Computed values

Calculations on ErH2 on top of SiGe(110) with r²SCAN with HSE06 band edges (remark: this method failed its lab check; 4f levels left out) yield an electron barrier of 0.58 eV and a hole barrier of 0.46 eV. With DFT-r2SCAN, we obtain for MgGa2SnN4 (I-42m) a nearest neighbours (Ga–N) of 1.97 Å, a nearest neighbours (Mg–N) of 2.06 Å and a nearest neighbours (Sn–N) of 2.06 Å. With vdW-DF2, we obtain for daubréelite (FeCr2S4) a net moment of 0.29 μB/atom. Experimentally, it has a saturation moment per atom of 0.2686 μB (normal spinel, single crystal, 4.2 K, SQUID magnetometry). Calculations on a (001)-cut slab of NbRhPt3 (approximately 8 Å in thickness, {110}-oriented with respect to the parent tetragonal axes) with DFT-PBEsol yield a work function of 5.06 eV.